DFT results

crystal & symmetry & case & theory & remark & result & observed \\
\hline
monoclinic strontium calcium lanthanum selenide Sr$_{2}$CaLaSe$_{4}$ & P2/m, #10 & - & r²SCAN+rVV10 & - & daylight through a 10 nm film 93 %; width of hyperbolic range 0.00 eV; mean interband ε2 from 800 to 2500 nm 0.70 & - \\
AgNb2S4 & P3m1 & - & r²SCAN+rVV10 & - & resistivity times mean free path along worst axis 711 ×10⁻¹⁶ Ω m²; spin polarisation of current -5 % & - \\
α-quartz GeO2 & P3121 & -1% uniaxial strain along [0001] & PET-MAD-S 1.6 (machine-learned potential) & - & volume 13.6 Å³ per atom & unstrained GeO2 (P3121): volume 13.54 Å³/atom (298 K, diffraction) \\
trigonal rubidium lithium iridium chloride RbLiIrCl$_{6}$ & P312, #149 & - & r2SCAN & - & volume 28.3 Å³ per atom & - \\
tetragonal lanthanum zinc aluminum silicide La$_{6}$Zn$_{4}$AlSi & I4/mmm, #139 & - & HISS & - & computed band gap 0.00 eV & - \\
orthorhombic calcium palladium phosphide CaPd$_{5}$P$_{2}$ & Immm, #71 & - & r2SCAN & - & states at the Fermi level per eV per atom of its element (Ca 3d) 0.35; states at the Fermi level per eV per atom of its element (Pd 4d) 0.49; states at the Fermi level per eV per atom of its element (P 3p) 0.74 & - \\
orthorhombic potassium sodium telluride KNaTe & Pnma, #62 & at 300 K & r²SCAN+rVV10 & - & frequency below which heat is carried (50%) 33 cm-1; frequency below which heat is carried (90%) 70 cm-1 & - \\
cubic cobalt scandium oxide CoSc$_{2}$O$_{4}$ & Fd$\bar{3}$m, #227 & - & r²SCAN+U & - & vibrational free energy (50 K) 66 meV/atom; vibrational free energy (100 K) 65 meV/atom; vibrational free energy (200 K) 58 meV/atom; vibrational free energy (298 K) 44 meV/atom; vibrational free energy (600 K) -36 meV/atom; vibrational free energy (1000 K) -197 meV/atom & - \\
monoclinic potassium tantalum chloride KTaCl$_{6}$ & C2/c, #15 & - & r²SCAN+rVV10 & - & bulk modulus 17 GPa & - \\
trigonal indium titanium tantalum oxide InTiTaO$_{6}$ & P$\bar{3}$1c, #163 & - & r2SCAN & - & bulk modulus 185 GPa & - \\
monoclinic Ba$_{3}$I$_{3}$N & C2/m, #12 & - & r²SCAN+rVV10 & - & distance to the next valence band 0.00 eV & - \\
orthorhombic ClScSe & Pmmn, #59 & - & rev-vdW-DF2 & - & computed band gap 1.25 eV & - \\
2H-Ge$_{0.5}$Si$_{0.5}$ & - & - & r2SCAN & - & energy above hull 28 meV/atom; cohesive energy 4.25 eV/atom; density 3.93 g/cm³ & - \\
tetragonal CoNiAl$_{2}$ intermetallic & P4/mmm, #123 & - & r2SCAN & - & states at the Fermi level 0.25 per eV per atom & - \\
tetragonal calcium cobalt ruthenium germanide Ca$_{2}$CoRu$_{3}$Ge$_{4}$ & P$\bar{4}$m2, #115 & - & r2SCAN & - & electrons per atom (filled shells, Co 3d) 8.0; band centre from the Fermi level (filled shells, Co 3d) -1.55 eV; electrons per atom (filled shells, Ru 4d) 7.6; band centre from the Fermi level (filled shells, Ru 4d) -2.25 eV; electrons per atom (filled shells, Ge 4s) 1.4; band centre from the Fermi level (filled shells, Ge 4s) -9.15 eV & - \\
B3 BeTe (100) on top of chalcopyrite MgGeP$_{2}$ (001), fit 2 & - & - & r²SCAN+rVV10 with HSE06 band edges & not checked against measurements & valence offset (film less substrate) 0.70 eV; conduction offset (film less substrate) 1.00 eV & - \\
rhombohedral GaMg$_{2}$O$_{6}$Sb(10$\bar{1}$7) & R3, #146 & - & r2SCAN & may be polar & surface energy 1.37 J/m² & - \\
CdGaTeI3 & Cm & - & r²SCAN+rVV10 & - & net magnetic moment 0.00 μB per atom & - \\
tetragonal barium iridium oxide Ba$_{2}$IrO$_{4}$ & I4/mmm, #139 & - & optB88-vdW & - & density of states within about 0.2 eV of the Fermi level 0.565 states/eV per atom & - \\
rhombohedral magnesium indium gallium oxide Mg$_{2}$InGa$_{3}$O$_{8}$ & R$\bar{3}$m, #166 & - & HSE06 & - & computed smallest direct gap 4.451 eV & - \\
face-centered cubic Au (111)/rhombohedral RbLuO$_{2}$ (0001) interface & - & - & r²SCAN+rVV10 & - & shortest distance across 3.34 Å; interface dipole 3.72 eV & - \\
orthorhombic Ca$_{2}$ScIn$_{3}$ intermetallic & Cmmm, #65 & - & r2SCAN & - & computed band gap 0.00 eV & - \\
cubic GeTe$_{3}$Zr$_{3}$ & I4$_{1}$32, #214 & - & r²SCAN+rVV10 & - & electrons per atom (filled shells, Te 5s) 1.7; band centre from the Fermi level (filled shells, Te 5s) -11.63 eV; electrons per atom (filled shells, Te 5p) 4.4; band centre from the Fermi level (filled shells, Te 5p) -3.26 eV & - \\
BaB2HfO6 & R-3 & +2% uniaxial strain along [11-20], other dimensions held & r2SCAN & - & lowest optical phonon at the zone centre (negative if imaginary) 76.10 cm⁻¹ & - \\